When rock-salt ScP (space group Fm-3m, no. 225) is calculated with DFT (LDA), the heat of formation is -1.60 eV atom⁻¹. Measurements on it find a formation enthalpy of -343 kJ/mol (298 K, Knudsen effusion at 1767-2209 K).

We ran r2SCAN+rVV10 on monoclinic Pb2Au4SeS3 (space group C2, no. 5) and found that its E_compound − E_competing phases is 29 meV/atom.

When hexagonal InMoS2 (space group P-6m2, no. 187) is calculated with r2SCAN+rVV10, the theoretical density is 5.79 g cm⁻³, the E_compound − E_competing phases is 68 meV/atom, the energy of cohesion is 4.38 eV atom⁻¹ and the DOS(EF) is 0.36 per eV per atom.

We ran r2SCAN+U on MnNbO3 (space group P-1) and found that its theoretical density is 5.52 g cm⁻³ and its E_compound − E_competing phases is 43 meV/atom.

We ran DFT (r2SCAN) on rhombohedral Zr2V3Fe (space group R-3m, no. 166) and found that its theoretical density is 6.71 g cm⁻³, its energy of cohesion is 5.06 eV atom⁻¹ and its DOS(EF) is 0.80 per eV per atom.

When tetragonal MgBe4S5 (space group I-4, no. 82) is calculated with r2SCAN, quasi-harmonic to first order, the r2SCAN-calculated average linear thermal expansivity at T = 300 K is 6.9 ×10⁻⁶ K⁻¹, the mean αL (r²SCAN, 300–1000 K) is 8.9 ×10⁻⁶ K⁻¹, the thermodynamic Gruneisen parameter γth at T = 300 K from the r2SCAN meta-GGA is 0.89 and the isochoric temperature derivative of pressure at 300 K from r2SCAN is 1.76 MPa/K.

We ran DFT-PBE on triclinic Rb4SnO3 (space group P-1, no. 2) and found that its theoretical density is 3.85 g cm⁻³, its E_compound − E_competing phases is -20 meV/atom and its energy of cohesion is 3.22 eV atom⁻¹.

We ran r2SCANh on orthorhombic LaCrS3 (space group Pnma, no. 62) and found that its Eg (r2SCANh) is 1.16 eV and its offset of the lowest direct bandgap above the fundamental bandgap with the r2SCANh hybrid functional is 0.00 eV.

We ran DFT-PBEsol on B2 CoGa and found that its intrinsic resistivity at 300 K is 7.5 micro-ohm cm.

We ran r2SCAN+U on monoclinic SrMn3O4 (space group P21/m, no. 11) and found that its maximum atomic magnetic moment μ_max is 3.97 μB, its magnetic polarization J is 0.00 T and its magnetic energy difference ΔE = E_other − EFM (lowest-energy other order) is -102 meV per magnetic atom.

When trigonal Nb2C (space group P-3m1, no. 164) (at 3 GPa) is calculated with DFT-PBEsol, the V/N is 13.6 Å³ per atom.

When VGa2 (space group P6/mmm) is calculated with DFT-PBEsol, the V/N is 14.1 Å³ per atom.